DFT results

Within r2SCAN+rVV10, CrSiTe<sub>3</sub> in R-3 is found to have a pressure coefficient dω/dp of the highest optical phonon of 2.6 cm-1/GPa, a Grueneisen coefficient of the highest-lying vibrational mode of 0.12, a lowest Grüneisen parameter among modes from 50 cm-1 upward of 0.12 and an incompressibility of 25 GPa. Experimentally, CrSiTe3 (R-3) has a bulk modulus of 37 GPa. Within r2SCAN+rVV10, the MgO(100) (Fm-3m)/WSi<sub>2</sub>(001) (I4/mmm) interface (remark: this method missed its lab check) is found to have a bulk static dielectric constant of the film material along the film normal of 9.38 and an optical permittivity ε<sub>opt</sub> of the film material (bulk crystal, along the film normal) of 3.01. KO<sub>3</sub>Ta in Pm-3m was studied in r²SCAN, where its r2SCAN band gap before spin-orbit correction equals 2.63 eV. In experiments on it, the band gap is 3.5 eV (perovskite). Ge<sub>2</sub>LaY in Amm2 was studied in r²SCAN, where its mean net atomic charge of La from Bader analysis equals 1.27 e, its mean net atomic charge of Y from Bader analysis equals 1.53 e and its mean net atomic charge of Ge from Bader analysis equals -1.40 e. Co<sub>4</sub>Ge<sub>4</sub>La in I4/m was studied in r²SCAN, where its stiffness coefficient c<sub>11</sub> equals 181 GPa, its stiffness coefficient c<sub>12</sub> equals 126 GPa, its stiffness coefficient c<sub>13</sub> equals 52.3 GPa, its stiffness coefficient c<sub>33</sub> equals 207 GPa, its stiffness coefficient c<sub>44</sub> equals 47.3 GPa and its stiffness coefficient c<sub>66</sub> equals 79.4 GPa. Within HSE06, the H<sub>O</sub> defect in amorphous Hf<sub>0.1667</sub>Si<sub>0.1667</sub>O<sub>0.6667</sub> (mean across sites) (remark: this method missed its lab check; a learned potential made the glass; only 2 of 6 sites gave a value) is found to have a vertical (Franck–Condon) +1 → 0 transition level above the VBM of 5.72 eV and a vertical defect level below E<sub>c</sub>, charge state +1 to 0 of 0.23 eV. Fm-3m HfC(100) on Fm-3m Rh(111) was studied in r2SCAN+rVV10, where its work of separation equals 3.47 J/m^2, its minimum distance across the interface d<sub>min</sub> equals 2.09 Å and its contact potential difference Φ(HfC) − Φ(Rh) equals -1.04 eV. CrMnN<sub>2</sub> in I-42d was studied in r²SCAN, where its magnitude of C<sub>Q</sub>(Cr) equals 5.49 MHz, its highest Cr NQR frequency equals 2.75 MHz, its EFG V<sub>zz</sub> (N) equals 0.34 ×10²¹ V/m², its η of the EFG at N equals 0.16, its magnitude of C<sub>Q</sub>(N) equals 0.169 MHz and its highest N NQR frequency equals 0.134 MHz. YCrTiO5 in Pbam (at 600 K) was studied in r2SCAN+U, where its a-axis phonon thermal conductivity κ<sub>ph</sub> equals 2.2 W/(m K), its b-axis lattice thermal conductivity equals 3.8 W/(m K) and its lattice thermal conductivity along the c axis equals 3.1 W/(m K). Electron carriers in Br<sub>6</sub>Pb<sub>2</sub>Pd in P2<sub>1</sub>/c was studied in HSE06 + SOC, where its absolute Seebeck coefficient S(T = 900 K) at doping level N = 1e+18 cm⁻³ equals -741 uV/K, its absolute Seebeck coefficient S(T = 900 K) at doping level N = 1e+19 cm⁻³ equals -543 uV/K, its absolute Seebeck coefficient S(T = 900 K) at doping level N = 1e+20 cm⁻³ equals -344 uV/K and its absolute Seebeck coefficient S(T = 900 K) at doping level N = 1e+21 cm⁻³ equals -140 uV/K. CsLi2Ca2Br7 in I4/mmm was studied in r2SCAN+rVV10 shifted to the HSE06 gap, where its zero-frequency electronic refractive index equals 1.77, its high-frequency dielectric constant equals 3.15, its real refractive index (589 nm) equals 1.81, its long-wavelength refractive-index anisotropy equals 0.001, its 589 nm birefringence equals 0.000 and its Abbe value equals 35. Within HSE06, Ba<sub>3</sub>Fe<sub>2</sub>O<sub>9</sub>Ti in P6<sub>3</sub>mc is found to have a calculated smallest valence-to-conduction band separation at the same k-point of 1.97 eV. CaHISe in P6<sub>3</sub>mc was studied in HSE06, where its calculated smallest valence-to-conduction band separation at the same k-point equals 4.77 eV, its calculated electronic band gap E<sub>g</sub> with SOC included equals 4.26 eV and its calculated minimum direct band gap with spin-orbit coupling equals 4.51 eV. Within r²SCAN, Cu<sub>15</sub>Ni in P-6m2 is found to have a mean net atomic charge of Ni from Bader analysis of -0.09 e and a mean net atomic charge of Cu from Bader analysis of 0.01 e. Within r2SCAN + SOC, Br<sub>4</sub>LiMnRb in P2<sub>1</sub>/m is found to have a magnetic anisotropy energy density of 0.025 MJ/m³ and a MCA energy of 0.034 meV per magnetic atom. ScHS in P-6m2 was studied in r²SCAN, where its formation energy equals -1.6 eV atom⁻¹. NaLiSnSe2 in C2/m was studied in r2SCAN+rVV10, where its energy above the convex hull equals 67 meV atom⁻¹, its cohesive energy equals 3.27 eV atom⁻¹, its mass per unit volume equals 3.99 g/cc and its formation energy per atom including spin-orbit coupling equals -0.939 eV atom⁻¹. Within r²SCAN, CoMn<sub>2</sub>Y in P2/c is found to have a magnetic moment per atom of 0.0 μB/atom. YPtAu2 in I4/mmm was studied in r²SCAN, where its mean net atomic charge of Y from Bader analysis equals 1.83 e, its mean net atomic charge of Pt from Bader analysis equals -0.81 e and its mean net atomic charge of Au from Bader analysis equals -0.51 e. Within r²SCAN, CuTa<sub>2</sub> in I4/mcm is found to have a DOS(E<sub>F</sub>) of 0.62 per eV per atom. CdAs2O6 in P-31m was studied in r²SCAN, where its calculated smallest valence-to-conduction band separation at the same k-point equals 3.43 eV. Ca<sub>7</sub>N<sub>2</sub>Si<sub>3</sub> in P2/m was studied in r²SCAN, where its lightness (L*) equals 65, its a* coordinate in CIELAB color space equals -4, its b* equals 0.00 and its CIELAB chroma equals 4. ceria (CeO2) in Fm-3m was studied in SCAN0, where its calculated bandgap equals 4.6 eV. In the lab, it shows a band gap of 3.2 eV (cubic). Within r²SCAN, C<sub>4</sub>H<sub>10</sub>N<sub>10</sub>O<sub>8</sub>P<sub>2</sub>Zn<sub>3</sub> in C2/c is found to have a r2SCAN band gap before spin-orbit correction of 4.49 eV.